Computed values

r²SCAN+U run on LiCaUF8 in I-4 finished: mean on site force constant (Li) = 62 N/m, mean on site force constant (Ca) = 135 N/m, mean on site force constant (U) = 505 N/m, mean on site force constant (F) = 106 N/m
HSE06 run on Sr2PdAuN in P4/mmm, #123 finished: sizes of the largest moments within atomic spheres (N) = 0.34 μB, sizes of the largest moments within atomic spheres (Pd) = 0.29 μB
HSE06+D3 run on α-VO(SO4) finished: share of the heat-carrying phonons' scattering that is by four-phonon collisions at 300 K by the Boltzmann equation in HSE06 = 20.3 %, free path beyond which half of the heat is carried at 300 K by the Boltzmann equation in HSE06 = 21.4 nm, share of the lattice thermal conductivity in HSE06 at 300 K that is left in grains of 50 nm = 64.6 %
r2SCAN run on La7Co2Ga2 in Cmmm, #65 finished: unscreened plasma energy of free electrons = 2.75 eV, least unscreened plasma energy over polarisations = 2.48 eV, lowest plasmon = 10.78 eV, plasmonic quality −ε1/ε2 at 633 nm = 0.08, sunlight absorbed by an opaque piece = 41 %, daylight through a 10 nm film = 22 %
r2SCAN run on Fr2RbScF6 in Fm-3m finished: field gradient Vzz (Fr) = 0.00 ×10²¹ V/m², field gradient Vzz (Rb) = 0.00 ×10²¹ V/m², field gradient Vzz (Sc) = 0.00 ×10²¹ V/m², field gradient Vzz (F) = 1.53 ×10²¹ V/m², field gradient's asymmetry (F) = 0.00
SevenNet-0+D3(BJ) (machine-learned potential) run on HfPtO4 in C2/m, #12 finished: bulk modulus = 55 GPa
r2SCAN run on double perovskite LiLa2NbO6 finished: bulk over shear modulus = 1.81, longitudinal sound speed = 5.42 km/s, transverse sound speed = 3.05 km/s, mean sound speed = 3.40 km/s, Debye temperature = 431 K, minimum lattice thermal conductivity = 1.2 W/(m K)
r²SCAN+rVV10 run on ordered CaI0.5Br1.5 in R-3m, #166 finished: electron density of states mass = 0.70 m_e, effective density of conduction states at 300 K = 1.5e+19 per cm³, distance to the next conduction band = 0.17 eV, hole mass = 1.2 m_e, hole density of states mass = 1.4 m_e, effective density of valence states at 300 K = 4.1e+19 per cm³
r2SCAN run on WN in Pm-3m, #221 finished: bulk modulus = 374 GPa [lab value: WN (P-6m2): bulk modulus 383 GPa]
r²SCAN+U shifted to the HSE06 gap run on CoNb2(P2O7)3 in P21/c, #14 finished: computed onset above band gap = 0.09 eV, onset of direct absorption at 10 per μm = 4.33 eV, direct absorption at 589 nm = 0.00 per μm, efficiency of an ideal solar cell 0.5 μm thick by direct absorption = 9.1 %
HISS run on C4F6 in R-3m, +2% biaxial strain in the (0001) plane finished: computed smallest direct gap = 8.541 eV
PET-OMAD-S (machine-learned potential) run on ordered Sn0.5Ge0.5C2 in P3m1, #156 finished: shear modulus (Hill average) = 45.62 GPa, Young's modulus (Hill average) = 123.8 GPa, elastic constant C11 = 293.8 GPa, elastic constant C12 = 92.08 GPa, elastic constant C13 = 78.16 GPa, elastic constant C33 = 228.1 GPa
r2SCAN run on Ba2InNbO6 in Fm-3m, #225 finished: elastic constant (C11) = 274 GPa, elastic constant (C12) = 98.1 GPa, elastic constant (C44) = 87.0 GPa
r2SCAN run on BaPdPtAs2 in I4/mmm, #139 finished: unscreened plasma energy of free electrons = 3.88 eV, least unscreened plasma energy over polarisations = 1.92 eV, lowest plasmon = 12.80 eV, plasmonic quality −ε1/ε2 at 633 nm = 0.07, sunlight absorbed by an opaque piece = 46 %, daylight through a 10 nm film = 37 %
r²SCAN+rVV10 run on Cs3TlAs2 in Ibam, #72 finished: computed least direct gap = 0.71 eV, computed band gap with spin-orbit coupling = 0.64 eV
HSE06 run on wurtzite GaN in P63mc, #186, B-C pair (BGa–CN) finished: binding energy (positive if they attract) (B_Ga(0) + C_N(0) → B_Ga–C_N(0)) = 0.46 eV